Simulation summary

crystal; symmetry; functional; volume [A^3/atom]; measured
Mn2Fe2Zn; P4/nmm, #129; r2SCAN meta-GGA; 13.0; -
Ge2Sn; I41/amd; r2SCAN meta-GGA; 26.8; -
SiAs2S5; C2; r2SCAN+rVV10; 28.6; -
Li2BaAs2; I4/mmm, #139; r2SCAN meta-GGA; 22.1; -
Li3CoF5; P3, #143; HSE06 hybrid DFT; 9.6; -
RhGa; P213, #198; PET-OMAD-S (machine-learned potential); 13.8; RhGa (Pm-3m): volume = 13.55 Å³/atom (diffraction)
Rb3As7; Cc, #9; r2SCAN+rVV10; 33.0; Rb3As7 (P21/c): volume = 33.38 Å³/atom (diffraction)
CaSO4·2H2O; C2/c, #15; r2SCAN meta-GGA; 10.2; volume = 10.28 Å³/atom (diffraction)
Rb3Cu2Sn2Cl13; Pmm2, #25; r2SCAN+rVV10; 26.0; -
perovskite NaMgF3; Pnma, #62; r2SCAN meta-GGA; 11.1; volume = 11.31 Å³/atom (diffraction)
Cs2SnGeI6; P4/m, #83; PET-OMAD-S (machine-learned potential); 42.3; -
Heusler ZrCu2Al; Fm-3m; DFT-LDA; 14.2; -